First-principles data

CaTa7O9 (P4/mmm) by MACE-MPA-0 (machine-learned potential) => formation energy per atom -2.3 eV atom⁻¹
Cr4GaB4 (No. 71) by r²SCAN => formation energy per atom -0.3 eV atom⁻¹
ZnTa2O6 (P42/mnm) by r²SCAN => formation energy per atom -2.8 eV atom⁻¹
Eu2YbAsCl3 (No. 123) by r²SCAN+rVV10 => formation energy per atom -2.3 eV atom⁻¹
MgSbTe2I (No. 12) by r²SCAN => formation energy per atom -0.7 eV atom⁻¹
Cr3Si-type Mo3Pt by r²SCAN => formation energy per atom -0.1 eV atom⁻¹
spinel zinc indate (No. 227) by r²SCAN => formation energy per atom -1.8 eV atom⁻¹
HfTa5W6 (No. 71) by r²SCAN => formation energy per atom 0.0 eV atom⁻¹
SiGe3S4Se4 (Imm2) by rVV10 => formation energy per atom -0.4 eV atom⁻¹
Mg4IrPd (No. 97) by revTPSS => formation energy per atom -0.3 eV atom⁻¹
Co2ZnGe (No. 225) by r²SCAN => formation energy per atom 0.0 eV atom⁻¹
CsH2N (No. 1) by LDA (remark: doubtful: it includes the strain energy of another functional's geometry) => formation energy per atom -0.5 eV atom⁻¹ [lab value: CsH2N (P4/nmm): formation enthalpy = -118.4 kJ/mol (powder, 298.15 K, National Bureau of Standards selected thermochemical value)]
Cs2BaMnBr6 (No. 225) by r²SCAN+U+rVV10 => formation energy per atom -1.9 eV atom⁻¹
CeCoGe2 (No. 63) by r²SCAN => formation energy per atom -0.6 eV atom⁻¹
La2LuNi2 (Cmmm) by r²SCAN+rVV10 => formation energy per atom -0.2 eV atom⁻¹
NaAsS2 (No. 14) by vdW-DF-cx => formation energy per atom -0.6 eV atom⁻¹
PdAgCuSe4 (No. 74) by WC (remark: doubtful: it includes the strain energy of another functional's geometry) => formation energy per atom -0.1 eV atom⁻¹
Na3Mg2RuO6 (No. 12) by r²SCAN => formation energy per atom -2.1 eV atom⁻¹
PdNiSi (No. 129) by r²SCAN => formation energy per atom -0.7 eV atom⁻¹
alpha-quartz germanium dioxide by optB86b-vdW => formation energy per atom -1.7 eV atom⁻¹ [lab value: formation enthalpy = -1.9 eV/atom (298 K, thermochemical tables)]
Hf4CuZnN2 (No. 187) by PBEsol => formation energy per atom -1.0 eV atom⁻¹
Tm2CdS4 thiospinel by PBEsol => formation energy per atom -1.7 eV atom⁻¹
MgZnSe2 (I-42d) by r²SCAN => formation energy per atom -1.1 eV atom⁻¹
Au8Zn2Cd (C2/m) by MACE-MPA-0 (machine-learned potential) => formation energy per atom -0.1 eV atom⁻¹
Na3Tl3CoBr8 (R-3m) by r²SCAN+U+rVV10 => formation energy per atom -1.2 eV atom⁻¹
antiperovskite Mn3PtN by r²SCAN (remark: not the ground state) => formation energy per atom -0.6 eV atom⁻¹
La8Co3Pt (No. 1) by r²SCAN => formation energy per atom -0.2 eV atom⁻¹
Co2PtAl4 (No. 44) by PBEsol => formation energy per atom -0.4 eV atom⁻¹
NiAu2In (No. 123) by LDA (remark: doubtful: it includes the strain energy of another functional's geometry) => formation energy per atom 0.0 eV atom⁻¹
La7In (No. 225) by mBEEF => formation energy per atom -0.2 eV atom⁻¹
V2Se3 (No. 15) by r²SCAN => formation energy per atom -1.0 eV atom⁻¹
Ca3Mg3Ge2O2 (Fmm2) by MACE-MPA-0 (machine-learned potential) => formation energy per atom -1.4 eV atom⁻¹